| Formula | Space group | System | expt. | Theory | Remark | Result |
|---|---|---|---|---|---|---|
| HfTi6Mn2 | C2/m | - | - | r2SCAN | - | energy above the ground-state hull 18 meV per atom; cohesive energy 4.59 eV atom⁻¹; electronic DOS g(E_F) 0.86 per eV per atom; bare linear specific-heat coefficient γ_b 18.18 mJ/(mol K²); mass per unit volume 6.64 g cm⁻³; formation energy per atom including spin-orbit coupling -0.049 eV atom⁻¹ |
| (100) La2Pd2Cu surface | Immm | t_film = 9.1 Å | - | PBEsol+DMFT | - | γ 9.170 mJ/(mol K²) |
| MgNi2Zn3 | P6/mmm | with the lattice vectors of MgPd2Zn3 | - | PBEsol+DMFT | - | γ 7.656 mJ/(mol K²) |
| LaAg3Al2 | Cmmm | - | - | r2SCAN | - | energy above the ground-state hull 0.0 meV per atom; cohesive energy 3.65 eV atom⁻¹; electronic DOS g(E_F) 0.40 per eV per atom; bare linear specific-heat coefficient γ_b 5.70 mJ/(mol K²); mass per unit volume 7.09 g cm⁻³ |
| amorphous Ge24Se55Te21 | - | - | - | r²SCAN+rVV10 | a learned potential made the glass | phonon contribution to the entropy at 300 K 5.12 k_B per atom; E_ZPE 25.8 meV per atom |
| Mg2CdZnO4 | I-42m | - | - | r2SCAN | - | Cv (T = 50 K) 26.4 J/(mol K); Cv (T = 100 K) 61.6 J/(mol K); Cv (T = 200 K) 121.6 J/(mol K); Cv (T = 298 K) 154.4 J/(mol K); Cv (T = 600 K) 186.4 J/(mol K); Cv (T = 1000 K) 194.4 J/(mol K) |
| RbAg2FeV2O8 | P-3 | - | - | r²SCAN+U | - | Cv (T = 50 K) 76 J/(mol K); Cv (T = 100 K) 150 J/(mol K); Cv (T = 200 K) 234 J/(mol K); Cv (T = 298 K) 274 J/(mol K); Cv (T = 600 K) 323 J/(mol K); Cv (T = 1000 K) 339 J/(mol K) |
| Cu2Ti5S10 | P-1 | - | - | r2SCAN | - | energy above the ground-state hull 45 meV per atom; cohesive energy 4.91 eV atom⁻¹; electronic DOS g(E_F) 0.45 per eV per atom; bare linear specific-heat coefficient γ_b 18.2 mJ/(mol K²); mass per unit volume 3.86 g cm⁻³ |
| α-CdSO4 | Pmn21 | - | heat capacity = 99.6 J/(mol K) (298.15 K, calorimetry), standard entropy = 123 J/(mol K) (orthorhombic, 298 K) | r2SCAN | - | lowest ω_opt(Γ) (< 0 if imaginary) 64.14 cm⁻¹; average linear thermal expansion coefficient at 300 K 9.468 ppm/K; mean Gruneisen parameter ⟨γ⟩ (300 K) 0.821; heat capacity at 300 K under constant pressure 101.04 J/(mol K); S(298.15 K) 123.00 J/(mol K) |
| Cu2InGaO4 | P2/m | - | - | PBEsol | - | lowest ω_opt(Γ) (< 0 if imaginary) 49.04 cm⁻¹; average linear thermal expansion coefficient at 300 K 5.384 ppm/K; mean Gruneisen parameter ⟨γ⟩ (300 K) 0.838; heat capacity at 300 K under constant pressure 159.68 J/(mol K); S(298.15 K) 184.80 J/(mol K) |
| FeNiSe4 | P21/c | (001) surface, 11.5 Å film | - | PBEsol+DMFT | - | γ 17.406 mJ/(mol K²) |
| RbAuBr3 | C2/m | - | - | r²SCAN+rVV10 | - | Cv (T = 50 K) 79.5 J/(mol K); Cv (T = 100 K) 105.5 J/(mol K); Cv (T = 200 K) 119.0 J/(mol K); Cv (T = 298 K) 122.0 J/(mol K); Cv (T = 600 K) 124.0 J/(mol K); Cv (T = 1000 K) 124.5 J/(mol K) |
| B2 SmTl | - | - | - | r2SCAN | 4f levels left out | electronic DOS g(E_F) 0.61 per eV per atom; bare linear specific-heat coefficient γ_b 2.90 mJ/(mol K²); mass per unit volume 10.44 g cm⁻³; D(E_F) with spin-orbit interaction 0.61 per eV per atom |
| Ti7W6O30 | P1 | - | - | r²SCAN+U | - | energy above the ground-state hull 68 meV per atom; electronic DOS g(E_F) 0.011 per eV per atom; bare linear specific-heat coefficient γ_b 1.3 mJ/(mol K²); mass per unit volume 6.03 g cm⁻³; D(E_F) with spin-orbit interaction 0.012 per eV per atom |
| Hf2MnIr | P4/mmm | - | - | PBEsol+DMFT | - | γ 2.960 mJ/(mol K²) |
| Ca2(CO3)F2 | Pbcn | - | - | r2SCAN | - | S_vib at 50 K 10.4 J/(mol K); S_vib at 100 K 41.6 J/(mol K); S_vib at 200 K 108.8 J/(mol K); S_vib at 298 K 162.4 J/(mol K); S_vib at 600 K 275.2 J/(mol K); S_vib at 1000 K 368.8 J/(mol K) |